DFT results

* OsCs2O2F4 (I4/mmm): r2SCAN+rVV10 formation energy per atom -2.27 eV/atom
* TcWNa2O6 (P2_1/c): r²SCAN ρ_calc 6.24 g/cm³, energy relative to competing phases 33 meV per atom, cohesion energy 5.45 eV/atom, electronic density of states at the Fermi level N(E_F) 0.10 per eV per atom
* Be2Mn (Fd-3m): r²SCAN V/N 9.4 Å^3/atom
* Cd2SrP2 (P-3m1): PET-OMat-S (machine-learned potential) formation energy per atom -0.60 eV/atom
* Ga4Ca (Fmmm): PBE V/N 21.0 Å^3/atom
* B11 AgZr (P4/nmm), +2.4% [110] uniaxial strain: PBEsol electrical resistivity at 300 K 15.9 μΩ-cm
* SnRhCaLi (F-43m): PBEsol formation energy per atom -0.52 eV/atom
* TaRu2Al (P4/mmm): PBEsol (remark: without LO-TO splitting) ω_max(Γ) 364 1/cm
* PbCdY (F-43m): LDA softest optical mode frequency at q = 0 (negative if unstable) 105.2 1/cm
* GaBAs2 (P-4m2), +1% biaxial strain in the (001) plane: PET-MAD-S 1.6 (machine-learned potential) direction-averaged lattice contribution to the thermal conductivity at 300 K 60.05 W/m·K, lattice thermal conductivity perpendicular to the c axis at 300 K 65.72 W/m·K, c-axis lattice thermal conductivity at 300 K 48.71 W/m·K, Tr(κ_L)/3 at 300 K with zero isotopic mass variance 63.44 W/m·K
* Na2PdH4 (I4/mmm): HSE06 V/N 13.2 Å^3/atom
* Nb3W (P4/mmm): PW91 (remark: without LO-TO splitting) ω_max(Γ) 234 1/cm
* VTiGe2 (P4/mmm): LDA softest optical mode frequency at q = 0 (negative if unstable) 88.40 1/cm
* PTO (P4mm): vdW-DF-C09 (remark: without LO-TO splitting) ω_max(Γ) 571 1/cm; vs expt.: highest zone-centre phonon = 794 cm⁻¹ (tetragonal, single crystal, A1(LO3) mode, Raman)
* PtSrBa (Pnma): r²SCAN spectral width of the transparent region above the lowest plasmon frequency 0.00 eV, width of the photon-energy range with indefinite permittivity 0.00 eV, C* value in CIELAB colour space 35, CIELAB L* 76, a* 2, b* (yellowness/blueness) 35
* L10 ZnPt (P4/mmm): r²SCAN density of states within about 0.2 eV of the Fermi energy 0.206 states/eV per atom, mean Fermi velocity ⟨v_F⟩ 11.84 10⁵ m/s
* BeCuGe2SiAs5 (P1): HSE06 net magnetization 0.00 μB/atom
* RuMg3Sc2 (P4/mmm): PBEsol with the coupling to phonons electronic specific heat coefficient γ 7.53 mJ/(mol K²)
* TiZrAs2 (P-6m2): PBEsol density of states within about 0.4 eV of the Fermi energy 0.419 states/eV per atom
* Ga2PdS4 (I4/m): r2SCAN+rVV10 calculated bandgap energy 2.08 eV
* Co2LaB2 (I4/mmm): PBEsol electrical resistivity at 300 K 20.9 μΩ-cm; vs expt.: resistivity = 70 μΩ cm (polycrystal, 300 K, DC four-probe)
* BiSbTe3 (R3m): HSE06 calculated lowest direct bandgap 0.64 eV
* AlIn2N3 (I-4m2): PBE Voigt–Reuss–Hill shear modulus 67.73 GPa, Hill-averaged Young's modulus 175.5 GPa, stiffness matrix element C11 257.3 GPa, stiffness matrix element C12 54.30 GPa, stiffness matrix element C13 117.4 GPa
* Y2GeN2 (P4/nmm): r2SCAN+rVV10 spin polarization of the current (negative for minority spin) 0.0 %, electron velocity at the Fermi level 9.88 10⁵ m/s, lowest Drude plasma frequency in any crystal direction 3.26 eV, ρ_0λ 15.0 10⁻¹⁶ Ω m², best-axis ρλ product 11.6 10⁻¹⁶ Ω m², ρλ along the worst axis 36.7 10⁻¹⁶ Ω m²
* CdI2-type germanium diiodide: vdW-DF-cx formation energy per atom -0.34 eV/atom; vs expt.: formation enthalpy = -77.83 kJ/mol (powder, 298 K, solution calorimetry)
* MgCdTe2 (P-4m2): PBEsol (remark: doubtful) average linear CTE at 300 K 4.178 ×10⁻⁶ K⁻¹
* Fe2Na2O5 (Pbam): r2SCAN+U ρ_calc 3.91 g/cm³, energy relative to competing phases 134 meV per atom, electronic density of states at the Fermi level N(E_F) 0.17 per eV per atom
* Hf2Os2CuAl2 (I4mm): r²SCAN ρ_calc 12.83 g/cm³, cohesion energy 6.20 eV/atom, electronic density of states at the Fermi level N(E_F) 0.48 per eV per atom
* Au2CsGe2 (I4/mmm): PBE ρ_calc 7.56 g/cm³, energy relative to competing phases 71 meV per atom, cohesion energy 3.01 eV/atom, electronic density of states at the Fermi level N(E_F) 0.40 per eV per atom
* LiIn2Sb (P4/mmm): r2SCAN, from the optical spectrum Drude plasma energy ħω_p 7.70 eV
* Ni4H (Pm-3m), double counting: fixed, kelvin: 600: PBEsol+DMFT at 600 K with a fixed double counting magnetic-ion PDOS normalized to the total DOS at the poorer DMFT gap edge (0 when the gap is absent or determined by a wide band) 0.0 %
* potassium metaphosphate (P2_1/c), gap: G0W0: the Bethe-Salpeter equation (on r2SCAN's bands) energy separation from S_1 to the first bright excitonic state 70 meV, E(first non-dark singlet) − E(S_1) 70 meV